DFT results

When monoclinic LiGa(NH2)4 (P21/c) is calculated with r²SCAN+rVV10, the elastic stiffness constant C11 is 38.2 GPa, the elastic stiffness constant C12 is 8.0 GPa, the elastic stiffness constant C13 is 6.7 GPa, the elastic stiffness constant C22 is 30.2 GPa, the elastic stiffness constant C23 is 10.0 GPa and the elastic stiffness constant C33 is 60.2 GPa.
When cubic Ta6InSb (Pm-3) is calculated with r2SCAN, the unscreened free-electron (Drude) plasma energy is 3.73 eV, the lowest plasmon excitation energy is 20.11 eV, the solar absorptance of an opaque sample is 43 %, the visible light transmittance of a 10 nm film is 18 % and the mean imaginary dielectric constant ε₂ due to interband transitions at wavelengths of 800 to 2500 nm is 32.
When orthorhombic FeSO4 (Pnma) is calculated with r²SCAN+U, the elastic stiffness constant C44 is 42.3 GPa, the elastic stiffness constant C55 is 40.8 GPa and the elastic stiffness constant C66 is 49.3 GPa.
When rhombohedral SnGeTe2 (R-3m) is calculated with r²SCAN+rVV10, the volume per atom is 28.9 Å³ per atom.
We ran r2SCAN on orthorhombic BaYAuSi3 (Fmmm) and found that its ρλ along the worst axis is 32.9 ×10⁻¹⁶ Ω m².
We ran r²SCAN+rVV10 on monoclinic C16H14N4O (P21) and found that its ⟨q_Bader⟩(O) is -1.14 e and its ⟨q_Bader⟩(N) is -0.80 e.
We ran r²SCAN+rVV10 on rhombohedral Ba4S3 (R-3m) (remark: metallic, and in good metals electrons carry most of the heat) and found that its K/G is 2.85, its longitudinal wave speed cL is 3.31 km s⁻¹, its transverse acoustic velocity is 1.62 km s⁻¹, its average acoustic velocity is 1.82 km s⁻¹, its Debye temperature is 161 K and its lower limit of lattice thermal conductivity is 0.32 W m⁻¹ K⁻¹.
We ran r²SCAN+rVV10 on I4/mmm MoSi2(110) on Fm-3m Co2FeAl(111) and found that its work of separation W_sep is 4.34 J/m2, its minimum atom–atom distance between film and substrate is 2.19 Å and its V_CPD is 0.15 eV.
When a neutral Cu vacancy defect in cubic Mg6Cu16Si7 (Fm-3m) (site 32f at 0.33 0.33 0.33, Cu-rich) is calculated with r2SCAN, the ΔEf without atomic relaxation is 0.72 eV and the change in total magnetization is 0.0 Bohr magnetons.
We ran r2SCAN on monoclinic BaRu2O8 (C2/m) and found that its volume per atom is 16.4 Å³ per atom.
We ran r²SCAN+U on triclinic SrCaFe(PO4)2 (P-1) and found that its shear modulus μ is 38.0 GPa, its Young's modulus E is 98.8 GPa, its ν is 0.30, its volumetric mass density is 3.76 g/cc, its incompressibility K is 80.5 GPa and its universal anisotropic index is 0.45.
We ran r2SCAN on hexagonal PtAg (P-6m2) and found that its Pt 5d orbital occupancy per atom is 9.1, its barycentre of the filled part of the Pt 5d band referenced to the Fermi energy is -2.83 eV, its Ag 4d orbital occupancy per atom is 9.9 and its barycentre of the filled part of the Ag 4d band referenced to the Fermi energy is -4.49 eV.
As measured, CaZnOS (P63mc) has a band gap of 3.7 eV (experimental value quoted from Sambrook et al. 2007). We ran HSE06 on orthorhombic CaZnOS (Pnma) and found that its theoretical electronic band gap is 3.94 eV.
In the lab, GaAs (F-43m) shows a defect level below the conduction band of 6.1 meV (for S, donor, As site). When S on the As site in GaAs is calculated with HSE06 (remark: further charges may be stable), the transition level ε(+/0) measured down from the CBM is 0.00 eV.
We ran r²SCAN+U on SrCa7Mn5Ti3O23 (P1) and found that its volume dependence of the magnetic moment, ∂ln m/∂ln V is 0.44 and its incompressibility K is 168 GPa.
When orthorhombic Zr4CO (Pnc2) is calculated with r2SCAN, the E_f is -1.31 eV per atom.
We ran r2SCAN on CaSnO3 (R-3c) and found that its conduction-band effective mass is 0.41 m_0.
In the lab, Al0.5In0.5P (alloy, F-43m) shows a smallest direct gap of 2.61 eV (film, 6e+17 carriers per cm³, p-type cladding layer in laser structure, photoreflectance). We ran r²SCANh on InAlP2 (P-4m2) and found that its theoretical electronic band gap is 2.37 eV.
We ran r²SCAN+rVV10 on orthorhombic PbZrO4 (Cmmm) and found that its volume per atom is 13.4 Å³ per atom.
When monoclinic CrVO4 (C2/m) is calculated with r²SCAN+U shifted to the HSE06 gap, the long-wavelength limit of the optical refractive index n∞ is 2.44, the electronic dielectric constant is 5.94, the index of refraction at 589 nm is 2.64, the double refraction at long wavelengths is 0.226, the double refraction for 589 nm light is 0.292 and the direct absorption onset at α = 1 μm⁻¹ is 2.64 eV.
When Au4InGe (C2/m) is calculated with r2SCAN, the absolute value of the nuclear quadrupole coupling constant of germanium is 34.8 MHz and the highest Ge NQR frequency is 5.34 MHz.
We ran r2SCAN on LaLuCu2O2S2 (P4mm) and found that its conduction-band effective mass is 0.38 m_0.
We ran r²SCAN+rVV10 on monoclinic Ba4TeSeS2 (P2/m) and found that its density-of-states mass of conduction electrons is 0.92 m_0, its effective density of states in the conduction band at room temperature is 2.2e+19 cm^-3, its E_CB2 − E_CB1 is 0.01 eV, its hole effective mass is 0.80 m_0, its hole density-of-states effective mass is 0.99 m_0 and its effective valence band density of states (300 K) is 2.5e+19 cm^-3.
When La2O2(SeO3) (Pc) is calculated with r2SCAN, the E_hull is 8 meV atom⁻¹, the cohesive energy Ec is 5.82 eV per atom and the volumetric mass density is 5.35 g/cc.